First-principles data

YNbSe$_4$ (space group I4$_1$/a) by DFT-HSE06 → theoretical smallest direct gap 1.155 eV
CuHg$_2$BS$_4$ (space group I-4), (100)-oriented surface, 10.9 Å thin film by DFT-HSE06 → theoretical smallest direct gap 1.555 eV
AgInTeS (space group I2$_1$2$_1$2$_1$) by DFT-PBEsol (remark: doubtful: the gap is so narrow that the bands may be crossed or inverted) → theoretical smallest direct gap 0.141 eV
Mg$_5$HgSTe$_5$ (space group Pmm2), fixed Cd$_5$HgSTe$_5$ cell by DFT-HSE06 → theoretical smallest direct gap 1.935 eV, hole mass (harmonic mean over directions) 0.506 m_e
HgZnSe$_2$ (space group P-4m2), pressure: 3 GPa by DFT-r2SCAN → theoretical smallest direct gap 0.465 eV
cubic double perovskite Ba$_2$BiTaO$_6$ by TPSS → theoretical smallest direct gap 2.655 eV; vs expt.: Ba2BiTaO6 (R-3): band gap 3.2 eV (film, 40 nm, optical absorption)
MgZn$_2$O$_3$ (space group P3m1) by GW (G0W0 from r²SCAN) → theoretical smallest direct gap 3.094 eV; vs expt.: MgZn2O3 (alloy, P63mc): band gap 3.99 eV (film, optical transmission)
YScO4 (space group Cm), at 3 GPa by DFT-HSE06 → theoretical smallest direct gap 5.683 eV
Sn$_2$ZnO$_3$ (space group P2$_1$/m) by r²SCAN0 → theoretical smallest direct gap 2.119 eV
moganite (silicon(IV) oxide), ε$_{biax}$ = +0.8% in the (010) plane by DFT-HSE06 → theoretical smallest direct gap 7.920 eV; vs expt.: unstrained SiO2 (P42/mnm): optical gap 8.75 eV (single crystal, 290 K, optical absorption threshold)
Cu2ZnY2S5 (space group Cm) by SG4 → theoretical smallest direct gap 1.272 eV
Rb$_2$ZrCl$_2$I$_4$ (space group C2/m), (001) biaxial strain, ε$_∥$ = +1.5%, ε$_⊥$ = 0 by DFT-HSE06 → theoretical smallest direct gap 3.030 eV, energy relative to the unstrained cell 1.147 meV/atom, mean in-plane stress, positive in tension 0.292 GPa
RbNaCdTe$_2$ (space group I-4m2) by BLYP → theoretical smallest direct gap 1.062 eV
Ru$_2$As$_3$P (space group Pm), ε$_{biax}$ = -2.4% in the (001) plane by DFT (LDA) → theoretical smallest direct gap 0.881 eV
germanium(IV) oxide (GeO$_2$) (space group I4$_1$/amd) by DFT-HSE06 → theoretical smallest direct gap 5.102 eV; vs expt.: GeO2 (rutile, P42/mnm): band gap 4.68 eV (10 K, optical absorption)
Tl5Br4I (space group I4/mmm), (110) surface, 13.3 Å film by DFT-HSE06 → theoretical smallest direct gap 3.112 eV
hexagonal La3CuSnSe7 (space group P63), -1.5% uniaxial strain along [11-20] by RS-DDH → theoretical smallest direct gap 2.162 eV
PtSe5SF2 (space group P1) by DFT-HSE06 → theoretical smallest direct gap 1.943 eV
SrCaZnP$_2$ (space group Cmc2$_1$) by DFT-PBEsol → theoretical smallest direct gap 1.053 eV
butter of arsenic (AsCl$_3$) (space group R-3) by r²SCAN-L → theoretical smallest direct gap 4.140 eV
Li$_2$Ba$_2$SbBi (space group P-6m2), strained +4.5% in shear between [0001] and [11-20] by DFT-HSE06 → theoretical smallest direct gap 1.286 eV, hole mass (harmonic mean over directions) 0.224 m_e, energy relative to the unstrained cell 5.290 meV/atom, shear stress 1.151 GPa
Ga$_2$AlP$_2$As (space group Cm) by DD-PBE0 → theoretical smallest direct gap 2.049 eV
InAl$_3$P$_3$As (space group P3m1), fixed InAl$_3$P$_3$Sb cell by DFT-HSE06 → theoretical smallest direct gap 2.179 eV
CuBiW$_2$O$_8$ (space group P1) by DFT-HSE06 → theoretical smallest direct gap 2.261 eV; vs expt.: smallest direct gap 1.91 eV (powder, UV-visible absorption)